Task: estimate the HSE06 result for ZrBa2O4 (No. 55).
Answer: calculated band gap Eg 4.5 eV

Q: What does r2SCAN+rVV10 give for PdCu2PtLa4 (No. 25)?
A: The atomic volume is 25 Å³ per atom.

Q: What does r2SCAN+rVV10 give for CrFeSe4 (No. 12)?
A: The fractional change in magnetic moment per fractional change in volume is 0.35 and the K is 34.0 GPa.

Task: estimate the r²SCAN result for BiInAg4 (No. 216).
Answer: mean net atomic charge of Ag from Bader analysis -0.12 e, mean net atomic charge of In from Bader analysis 0.36 e and mean net atomic charge of Bi from Bader analysis 0.13 e

Q: What does r2SCAN+rVV10 and r2SCAN give for Zn2In2S5 (P63mc)?
A: The Frohlich constant for electrons is 0.477, the electron polaron binding energy is 16 meV and the conduction-band polaron mass is 0.18 m₀.

Q: What does HSE06 give for Gd4B2N5 (No. 12)?
A: The calculated band gap Eg is 0.0 eV.

Q: What does r²SCAN give for amorphous Si83Y11Al6 oxide (remark: a learned potential made the glass)?
A: The ΔEf is -3.002 eV atom⁻¹.

Q: What does r2SCAN+rVV10 give for HfThSr2P4 (No. 10)?
A: The N(EF) with SOC is 0.009 per eV per atom.

Q: What does HSE06 give for F on S's site in BiIn2GaS6 (P21/m) (site 2e at 0.46 0.25 0.73)?
A: The ε(1+/1-) − Ev is 2.59 eV and the Ec − ε(1+/1-) is 0.13 eV.

Q: What does r²SCAN give for Sn_{Ge}–V_{Si} in zinc-blende Si0.5Ge0.5 (ordered alloy) (remark: Sn_Ge(0) can rearrange into a lower defect)?
A: The E_bind (energy released on pairing) for (Sn_{Ge}-V_{Si})[1+] from Sn_{Ge}[0] + V_{Si}[1+] is 0.89 eV, the E_bind (energy released on pairing) for (Sn_{Ge}-V_{Si})[0] from Sn_{Ge}[0] + V_{Si}[0] is 0.92 eV, the E_bind (energy released on pairing) for (Sn_{Ge}-V_{Si})[1-] from Sn_{Ge}[0] + V_{Si}[1-] is 0.90 eV and the E_bind (energy released on pairing) for (Sn_{Ge}-V_{Si})[2-] from Sn_{Ge}[0] + V_{Si}[2-] is 1.04 eV.

Q: What does r²SCAN give for ordered LiSb0.5As0.5 (No. 82)?
A: The atomic volume is 22 Å³ per atom.

Q: What does r2SCAN+U give for CoRh2O4 (Fd-3m)?
A: The ΔEf is -1.1 eV atom⁻¹.

Task: estimate the r2SCAN+rVV10 result for the (100) surface of Sr8N4S (F-43m) (ending in 2 Sr over 2 N).
Answer: Δz of surface Sr (positive away from the slab center) 0.01 Å

Task: estimate the r²SCAN result for the (010) surface of YGe3 (Cmcm).
Answer: E_surf 0.9 J/m²

Q: What does LDA give for Al3PAsSb (No. 156)?
A: The atomic volume is 23 Å³ per atom.

Q: What does r²SCAN give for ordered IrSb2.25As0.75 (No. 146)?
A: The ΔEf is -0.4 eV atom⁻¹.

Task: estimate the HSE06 + spin-orbit coupling result for hole-type charge carriers in SbSe (No. 44).
Answer: maximum PF/τ at 300 K 13 ×10¹⁰ W/(m K² s), maximum PF/τ at 600 K 40 ×10¹⁰ W/(m K² s) and maximum PF/τ at 900 K 70 ×10¹⁰ W/(m K² s)

Task: estimate the r²SCAN result for TlAgMoO4 (P21/m).
Answer: ΔEf -1.4 eV atom⁻¹

Q: What does HSE06 give for the (001) surface of Cs3AsSe4 (No. 62) (outermost layer Se, subsurface 2 Cs, from the bulk band edges)?
A: The surface ionization potential is 4.6 eV.

Task: estimate the HSE06 result for ordered InP0.25As0.5Sb0.25 (No. 1).
Answer: calculated electronic gap between occupied and empty levels 0.137 eV

Q: What does r2SCAN with independent particles and HSE06's gap, at 589 nm give for Ba2SeO5 (No. 107)?
A: The birefringence Δn at 589 nm for a photon energy below the direct gap is 0.062 and the refractive index n at 589 nm (below the direct band gap) is 1.82.

Q: What does r²SCAN give for D022-Ga3Ti (No. 139)?
A: The atomic volume is 15 Å³ per atom.
Experiment gives it a volume of 15.75 Å³/atom (diffraction).

Task: estimate the rev-vdW-DF2 result for ordered PbS0.25Se0.5Te0.25 (No. 160).
Answer: atomic volume 39 Å³ per atom

Q: What does r²SCAN give for AgCe3SiS7 (No. 173) (evaluated at temperature T = 300 K)?
A: The size of cubic forces relative to harmonic forces in per cent for classical thermal motion is 18, the four-phonon percentage of the total scattering rate of heat-carrying phonons is 9 and the percentage of κ_lat carried by phonon coherences is 12.